Computed values

P-4m2 AlGaAs2(001) [zincblende (100)] on F-43m GaP(100), fit 2 / r²SCAN+rVV10 (remark: not checked against measurements) / hole barrier from AlGaAs2 into GaP: 0.23 eV / electron barrier from GaP into AlGaAs2: -0.17 eV
TaRhB in Cmcm, no. 63 / DFT-r2SCAN / plasma frequency: 4.69 eV / root-mean-square Fermi velocity: 4.04 ×10⁵ m/s / resistivity–mean free path product (ρλ): 10.7 ×10⁻¹⁶ Ω m² / minimum plasma frequency: 2.62 eV / maximum plasma frequency: 6.20 eV / ρλ product along the best axis: 6.77 ×10⁻¹⁶ Ω m²
Y3Mg4Cu4 in Immm, no. 71 / DFT-r2SCAN / principal EFG component V_zz at the Mg site: -1.12 ×10²¹ V/m² / Mg quadrupolar asymmetry parameter η_Q: 0.76 / size of the Mg NMR quadrupolar coupling C_Q: 5.40 MHz / Mg NQR frequency ν_NQR (highest line): 1.49 MHz
Mg2Al2Se5 in P-3m1, no. 164, substitutional Si on the Al site, growth conditions most conducive to defect formation / r²SCAN+rVV10 with HSE06 band edges / formation energy in the +1 charge state with the Fermi level at the valence band maximum: 0.16 eV / formation energy in the -1 charge state with the Fermi level at the valence band maximum: 2.58 eV
CaPdPt in Imma / DFT-r2SCAN / plasma frequency: 4.33 eV / root-mean-square Fermi velocity: 4.57 ×10⁵ m/s / resistivity–mean free path product (ρλ): 12.9 ×10⁻¹⁶ Ω m² / minimum plasma frequency: 3.79 eV / maximum plasma frequency: 4.90 eV / ρλ product along the best axis: 10.5 ×10⁻¹⁶ Ω m²
Y7ScO12 in C2/c, no. 15, free carriers (electrons) / HSE06 with spin–orbit coupling / largest ratio of power factor to scattering time at 300 K: 3.1 ×10¹⁰ W/(m K² s) / largest ratio of power factor to scattering time at 600 K: 8.1 ×10¹⁰ W/(m K² s) / largest ratio of power factor to scattering time at 900 K: 13 ×10¹⁰ W/(m K² s)
ZnNiO2 in R-3m, no. 166 / r²SCAN+U / specific heat at constant volume at 298 K: 0.532 kJ/(kg K)
cubic NaF(100)/cubic RbHgF3(100) / r²SCAN+rVV10 / work of separation per unit area: 0.760 J/m^2 / minimum distance across the interface d_min: 2.37 Å / dipole-induced potential shift at the interface: -0.359 eV
Co2AlSi2 in P-3m1, no. 164, substitutional Sb on the Si site, 1 out of 18 / DFT-r2SCAN / a-axis length: 3.916 Å / lattice constant c: 4.611 Å / average distance from the impurity site to the 11 nearest atoms: 2.658 Å / volume change per atom: 1.778 %
In2NpCl4F2 in C2/m, no. 12 / r²SCAN+rVV10 shifted to the HSE06 gap / calculated offset of the absorption onset above the band gap: 0.18 eV / direct absorption onset at α = 10 μm⁻¹: 3.34 eV / direct absorption coefficient at 589 nm: 0.00 per μm / photovoltaic efficiency limit of a 0.5 μm film from direct optical transitions: 7.2 %
RuCu2Ag in F-43m, no. 216 / PET-OMat-S (machine-learned potential) (remark: doubtful: the cell is unstable against strain in DFT) / second-order elastic constant C11: 133.8 GPa / second-order elastic constant C12: 150.4 GPa / second-order elastic constant C44: 63.67 GPa
Sr2YCr3O8 in P4/mmm, no. 123 / r²SCAN+U (remark: metallic, and in good metals electrons carry most of the heat) / Pugh's ratio B/G: 1.86 / longitudinal elastic wave velocity (v_l): 6.96 km/s / shear-wave speed c_s: 3.89 km/s / mean sound speed: 4.33 km/s / Debye temperature: 562 K / κ_L,min: 1.6 W/mK
Cs3Rb6Tl3Re12Te29Se in R3, no. 146 / DFT-HSE06 / calculated bandgap: 1.65 eV
La5Pt2O12 in C2/m, no. 12 / DFT-r2SCAN / modulus of rigidity: 52.6 GPa / Young's modulus (Y): 140 GPa / ν: 0.33 / density: 7.22 g/cm³ / bulk modulus −V(∂P/∂V): 135 GPa / universal anisotropy index A^U: 0.32
Ti2Mo6Al in C2/m, no. 12, (100) face, 12.1 Å thick film / DFT-r2SCAN / work function Φ: 3.48 eV
Fr3K2AgSb2 in R-3m, no. 166 / r²SCAN with spin–orbit coupling / hole-band spin splitting: 0.00 meV / valence-band spin-splitting coefficient α: 0.00 eV Å / SOC-induced conduction-band spin splitting: 0.00 meV / spin-splitting strength α in the conduction band: 0.00 eV Å
C4H16Cl4FeN2 in P21/c, at 0.5 GPa / HISS / calculated bandgap: 5.16 eV
AgBiSF2 in Cmcm / DFT-r2SCAN / rate of change of the band gap with pressure: 16.3 meV/GPa / calculated volumetric deformation potential of the energy gap: -0.62 eV / calculated logarithmic volume derivative of the minimum direct bandgap: -0.89 eV / bulk modulus −V(∂P/∂V): 38.1 GPa
C10H18N2NiO8 in P21/c, no. 14 / r²SCAN+rVV10 / J_s: 0.067 T
Nb3SiTe6 in Pnma / r²SCAN+rVV10 / atomic volume: 26.1 A^3/atom; vs experiment: volume = 25.47 Å³/atom (diffraction)
SnSbBS4 in P21, no. 4 / r²SCAN+rVV10 and r²SCAN / average ħω_LO: 20 meV
Sc3MgZn8 in P3m1 / DFT-r2SCAN / formation energy: -0.35 eV atom⁻¹
La2IrPtIn4 in Amm2 / DFT-r2SCAN / La 5d electron count per atom (filled states): 2.1 / occupied La 5d band centre relative to E_F: -2.69 eV / La 4f electron count per atom (filled states): 0.2 / occupied La 4f band centre relative to E_F: -1.85 eV / Ir 5d electron count per atom (filled states): 8.1 / occupied Ir 5d band centre relative to E_F: -2.44 eV
Tl4MoF7 in C2/m, no. 12 / r²SCAN+U / Tl 6s electron count per atom (filled states): 1.8 / Tl 6s-band center vs. VBM (occupied states): -3.34 eV / Tl 6p electron count per atom (filled states): 0.5 / Tl 6p-band center vs. VBM (occupied states): -3.61 eV / Mo 4d electron count per atom (filled states): 3.9 / Mo 4d-band center vs. VBM (occupied states): -2.49 eV